When VC (Fm-3m, Z = 4) is measured, the conventional cell volume is 71.68 Å³, or 8.96 Å³ per atom.
When Gd3InN (cubic, Pm-3m, Z = 1) is measured, the conventional cell volume is 115 Å³, or 23.00 Å³ per atom.
Researchers measured TaSe2 (P63/mmc, 12 atoms per cell, diffraction) and found that its conventional cell volume is 261.1 Å³, or 21.75 Å³ per atom.
When Zr5Pb3 (P63/mcm, Z = 2, diffraction) is measured, the conventional cell volume is 368.7 Å³, or 23.04 Å³ per atom.
Researchers measured Ni21Sn2P6 (C6Cr23 type, Fm-3m, 116 atoms per cell) and found that its conventional cell volume is 1372 Å³, or 11.83 Å³ per atom.
When Fe3PO4O3 (rhombohedral, hexagonal setting, R3m, hexagonal axes, Z = 3, 100 K, synchrotron X-ray powder diffraction) is measured, the conventional cell volume is 379.7 Å³, or 11.51 Å³ per atom.
Researchers measured SnS (Pnma, 8 atoms per cell, 295 K, synchrotron powder XRD) and found that its conventional cell volume is 192.8 Å³, or 24.11 Å³ per atom.
Researchers measured C7H3BrO (P-1, 48 atoms per cell, 100 K, diffraction) and found that its conventional cell volume is 571.6 Å³, or 11.91 Å³ per atom.
When YPO4 (I41/amd, 24 atoms per cell) is measured, the conventional cell volume is 283.6 Å³, or 11.82 Å³ per atom.
Researchers measured LuNiGe2 (Immm, Z = 8, single crystal, 295 K, single-crystal X-ray diffraction) and found that its conventional cell volume is 542.3 Å³, or 16.95 Å³ per atom.
When Pb2CuCl2(OH)4 (diaboleite, P4mm, Z = 1, single crystal, Weissenberg and Laue X-ray) is measured, the conventional cell volume is 186.6 Å³, or 14.35 Å³ per atom.
When Cd3Mg (DO19, P63/mmc, Z = 2) is measured, the conventional cell volume is 169.7 Å³, or 21.22 Å³ per atom.